Calculated properties

Compound  Space group  Case  Method  Remark  ΔH_f [eV atom⁻¹]  measured
AuSnSe4  C2/m  -  r2SCAN+rVV10  -  -0.18  -
Na2Li7Sb3  P-3m1  -  optB86b-vdW  -  -0.62  -
K4Zn3PdF12  Im-3m  -  DFT (r2SCAN)  -  -2.64  -
Ho2InGe2  P4/mbm  -  DFT (r2SCAN)  -  -0.80  -
VAl2  Cmmm  -  PET-OMat-S (machine-learned potential)  -  -0.21  -
Hg2GaBr  P21/m  -  r2SCAN+rVV10  -  -0.23  -
TiTaV2Ge2  P4mm  -  DFT (r2SCAN)  -  -0.54  -
Hf2Zr2SeS4Te3  Pm  -  optPBE-vdW  -  -1.37  -
CdHg2BeTe4  I-4  -  SG4  -  -0.20  -
Nb2NiP  P21/m  -  DFT (r2SCAN)  -  -0.80  -
InAlSb2  Cmmm  -  DFT (PBEsol)  -  0.08  -
Mg2AgAu5  I4/mmm  -  DFT (r2SCAN)  -  -0.36  -
Ba2Au15In2  R-3m  -  DFT (r2SCAN)  -  -0.33  -
CaC2O4  Pmna  -  r2SCAN+rVV10  -  -1.98  CaC2O4 (phase not stated): formation enthalpy = -1360.6 kJ/mol, or -2.0145 eV/atom (single crystal, 298 K)
ZnFeAl2Te6  P1  -  r2SCAN+rVV10  -  -0.35  -
CsNaZn2P2  P4mm  -  hybrid DFT (HSE06)  -  -0.45  -
Dy2O2Se  P-3m1  -  DFT (PBEsol)  -  -3.06  -
TaNb2O5  P-1  -  DFT (r2SCAN)  -  -2.72  -
Fe2Ir4Au3  C2/m  -  PET-OMat-S (machine-learned potential)  -  0.24  -
BaSc2Zn2  Cmmm  -  PET-OMat-S (machine-learned potential)  -  -0.08  -
Sr2La2CoRh  Amm2  1/1 superlattice  r2SCAN+rVV10  -  -0.14  -
Ba2As2Te5  P2_1  -  r2SCAN+rVV10  -  -0.95  -
Ba2TmMoO6  I4/mmm  -  r2SCAN+U  -  -3.14  -
NiHfTe2  Cmce  -  r2SCAN+rVV10  -  -0.73  -
HfTaMnFe  F-43m  -  DFT (r2SCAN)  -  -0.07  -
Mg2Zn3S5  I-4m2  -  TM  doubtful: it includes the strain energy of another functional's geometry  -1.04  -
Nb2VRu9  P4/mmm  -  DFT (r2SCAN)  -  -0.13  -
A15 Mo3Si  -  -  WC  -  -0.34  formation enthalpy = -116.4 kJ/mol, or -0.3016 eV/atom (298 K, Knudsen effusion)
Ag3PS4  P-43m  -  DFT (r2SCAN)  -  -0.23  -
SrLaCuS3  Pnma  -  DFT (r2SCAN)  -  -1.98  -
CuNb3O8  P2_1/c  -  DFT (r2SCAN)  -  -2.57  -
Sc5Ga3  P6_3/mcm  -  HSE06+D3  -  -0.62  formation enthalpy = -475 kJ/mol (by high-temperature direct synthesis calorimetry)